DFT results

Formula & experiment & Functional & Lattice thermal conductivity at 300 K, averaged over x, y and z [W/mK] & in-plane (⊥ c) lattice thermal conductivity at 300 K [W/mK] & c-axis component of the lattice thermal conductivity tensor at 300 K [W/mK] & Orientation-averaged phonon thermal conductivity at 300 K for isotopically pure material [W/mK] \\
\hline
wurtzite magnesium oxide & MgO (Fm-3m): thermal conductivity = 36 W/(m K) (approximate value), thermal conductivity = 37.7 W/(m K) (298 K), thermal conductivity = 60 W/(m K) (295 K) & PET-MAD-S 1.6 (machine-learned potential) & 101.5 & 93.62 & 117.3 & 112.1 \\